crystal & symmetry & system & functional & remark & result & measured \\
\hline
tetragonal SrBa2BN3 & P4/mmm & - & hybrid DFT (HSE06) & - & theoretical band gap E_g 1.81 eV & - \\
hexagonal molybdenum disulfide (MoS2) & P63/mmc & - & r2SCAN+rVV10 shifted to the HSE06 gap & - & index of refraction at 589 nm for light polarized perpendicular to the c-axis 4.66; refractive index along the c axis at 589 nm 2.87 & refractive index 4.336 (2H, at 852 nm, in the basal plane), refractive index 4.7 (molybdenite, at 589.3 nm) \\
HfTi2Pd4Sb4 & I-42m & (101) surface, ending in Sb over Pd, from the bulk band edges & hybrid DFT (HSE06) & - & surface ionization potential (IP) 5.00 eV & - \\
8H-cadmium iodide & P3m1 & - & hybrid DFT (HSE06) & - & theoretical smallest valence-to-conduction band separation at the same k-point 3.39 eV; theoretical band-gap energy (incl. SOC) 2.89 eV; theoretical spin-orbit-corrected direct band-gap energy 3.14 eV & CdI2 (P63mc): smallest direct gap 3.8 eV (at an unstated temperature, by optical reflectivity, on a single crystal); CdI2 (phase not stated): band gap 3.5 eV \\
monoclinic Ga4Se3S & Cm & +0.75% shear deformation between [010] and [100] & PBEsol+D3(BJ) & - & theoretical band gap E_g 1.03 eV & - \\
hexagonal LuBaGe4N7 & P63mc & - & hybrid DFT (HSE06) & - & theoretical band gap E_g 2.98 eV & - \\
tetragonal SrLiN & P42/mmc & - & r2SCAN shifted to the HSE06 gap & - & index of refraction at 589 nm for light polarized perpendicular to the c-axis 2.56; refractive index along the c axis at 589 nm 3.02 & - \\
half-Heusler BiNiSc & - & - & r2SCAN+rVV10 & - & lattice thermal conductivity κ_a at room temperature from r2SCAN BTE calculations 12.04 W/(m·K); lattice thermal cond. κ_latt ∥ b (T = 300 K, r2SCAN, Boltzmann eq.) 12.04 W/(m·K); lattice thermal conductivity κ_L in the c direction at room temperature from the phonon BTE with the r2SCAN functional 12.04 W/(m·K); phonon mean free path at which the normalized cumulative κ_L reaches 0.5 (BTE with r2SCAN, T = 300 K) 73.1 nm; isotopically pure average lattice thermal conductivity at room temperature (r2SCAN, BTE) 12.15 W/(m·K); proportion of heat-carrying phonon scattering due to four-phonon interactions in an r2SCAN BTE calculation at room temperature 5.2 % & - \\
LaFeCuSi2 & I-4m2 & - & DFT (r2SCAN) & - & maximum local spin magnetic moment μ_spin within a sphere 2.45 μB & - \\
BaCrSeO6 & C2 & - & r2SCAN shifted to the HSE06 gap & - & static refractive index n(0) 1.97; ε_∞ 3.90; index of refraction at 589 nm 2.03; long-wavelength Δn 0.165; refractive-index anisotropy at 589 nm 0.202; constringence 18 & - \\
monoclinic BiY4TeSe2 & P2/m & - & r2SCAN+rVV10 & - & distance between the nearest yttrium and selenium atoms 2.86 Å; distance between the nearest yttrium and bismuth atoms 3.09 Å; distance between the nearest yttrium and tellurium atoms 3.12 Å & - \\
monoclinic potassium metasilicate (K2SiO3) & P21/c & - & DFT (r2SCAN) & - & average net Bader charge per K atom 0.85 e; average net Bader charge per Si atom 3.29 e; average net Bader charge per O atom -1.67 e & - \\
triclinic HgB4O6F2 & P-1 & - & DFT (r2SCAN) & - & hole mass along an axis tilted 15° from [110] 2.1 m_e; effective mass of holes at 12° to the ab-plane normal 15 m_e; hole mass along an axis tilted 16° from [1−10] 24 m_e & - \\
tetragonal Zn4PdNi2 & I4/mmm & - & DFT (r2SCAN) & - & mass density 8.37 g/cc & - \\
rhombohedral ZrMgN2 & R-3m & - & r2SCAN+rVV10 & - & mass density 5.23 g/cc; formation energy ΔE_cp relative to the most competing phases 11 meV atom⁻¹; crystal binding energy relative to isolated atoms 6.01 eV per atom & - \\
orthorhombic AgPt2Ca2 & Immm & - & DFT (r2SCAN) & - & density of states at the Fermi energy 0.31 per eV per atom & - \\
orthorhombic Zn9Ni2Sr3 & Immm & - & DFT (r2SCAN) & - & width of the photon-energy range with hyperbolic dispersion 0.00 eV; avg. Im ε_inter for λ from 800 to 2500 nm 40 & - \\
CoMnCrO4 & P4122 & - & r2SCAN+U & - & EFG V_zz (Co) -1.76 ×10²¹ V/m²; cobalt electric field gradient (EFG) asymmetry parameter 0.52; magnitude of C_Q(Co) 17.9 MHz; highest nuclear quadrupole resonance frequency of cobalt 3.72 MHz; EFG V_zz (Mn) -5.25 ×10²¹ V/m²; manganese electric field gradient (EFG) asymmetry parameter 0.37 & - \\
monoclinic ZrTe2Br2 & C2/m & - & r2SCAN+rVV10 & - & mean atomic volume 30.8 Å³/atom & - \\
monoclinic titanium triselenide (TiSe3) & P21/m & - & r2SCAN+rVV10 & - & average phonon frequency 167 1/cm; T_D derived from the average phonon frequency 320 K; largest frequency gap in the phonon band structure 34 1/cm; E_ZPE 31.0 meV atom⁻¹; isochoric specific heat capacity (298 K) 0.328 J/(g K) & - \\
monoclinic praseodymium aluminum borate & - & - & r2SCAN shifted to the HSE06 gap & - & static refractive index n(0) 1.73; ε_∞ 3.00; index of refraction at 589 nm 1.75; long-wavelength Δn 0.073; refractive-index anisotropy at 589 nm 0.075; constringence 75 & - \\
corundum (alumina) & - & (C_Al–C_O) defect complex & hybrid DFT (HSE06) & the host may rearrange around C_Al–C_O(+7); C_Al–C_O(+7) may not be converged; a level of C_Al–C_O may be missing & M_tot (q = +7) 0 μB & - \\
V2Si & I4/mcm & - & DFT (PBEsol) & - & ΔE_f -0.48 eV per atom & - \\
tetragonal RuTiHf2 & P4/mmm & +1.5% equibiaxial strain in (001) & TPSS & doubtful & E(ε) − E(0) 5.041 meV atom⁻¹ & - \\
Ca2Au4ZnGa3 & P-4m2 & - & DFT (r2SCAN) & - & Ca-3d N(E_F) per eV per Ca atom 0.50; Au-5d N(E_F) per eV per Au atom 0.10; Zn-3d N(E_F) per eV per Zn atom 0.008; Ga-4s N(E_F) per eV per Ga atom 0.051; Ga-4p N(E_F) per eV per Ga atom 0.64 & - \\
CsCrV2O7 & P2/c & at 600 K & r2SCAN+U & - & lattice contribution to the thermal conductivity 2.0 W/(m·K); phonon thermal conductivity of the isotopically pure crystal 2.0 W/(m·K); κ_L at 100 nm grain size 1.8 W/(m·K); phonon thermal diffusivity 0.72 mm²/s; C_V 2.83 MJ/(m³ K); heat-capacity-weighted relative anharmonic linewidth (% of phonon frequency) 3.5 & - \\
cubic ZnPtNiTa & F-43m & - & DFT (r2SCAN) & - & mean atomic volume 14.4 Å³/atom & - \\
monoclinic U2As & P21/m & - & DFT (r2SCAN) & - & net magnetic moment μ 0.88 μB per atom & - \\
cubic SnAgYSr & F-43m & - & DFT (r2SCAN) & - & distance between the nearest strontium and silver atoms 3.31 Å; distance between the nearest strontium and tin atoms 3.31 Å; distance between the nearest yttrium and silver atoms 3.31 Å & - \\
orthorhombic Ga2Rh5P & Pbam & - & DFT (r2SCAN) & - & absorption cross section per particle volume (C_abs/V) for a small sphere immersed in water, 400 to 700 nm 15 μm²/μm³; absorption cross section per particle volume (C_abs/V) for a small sphere immersed in water, 700 to 1350 nm 4.3 μm²/μm³ & - \\
hexagonal lanthanum oxide & - & (V_La–V_O) defect complex & hybrid DFT (HSE06) & the host may rearrange around v_La–v_O(0) & metastable (-/0) thermodynamic transition level above the valence band edge 0.77 eV; metastable (-/0) thermodynamic transition level below the conduction band edge 4.54 eV & - \\
tetragonal PbK2P4O12 & I-4 & - & DFT (r2SCAN) & - & m_e* (∥ ab) 3.7 m_e; m_e* along c 2.2 m_e & - \\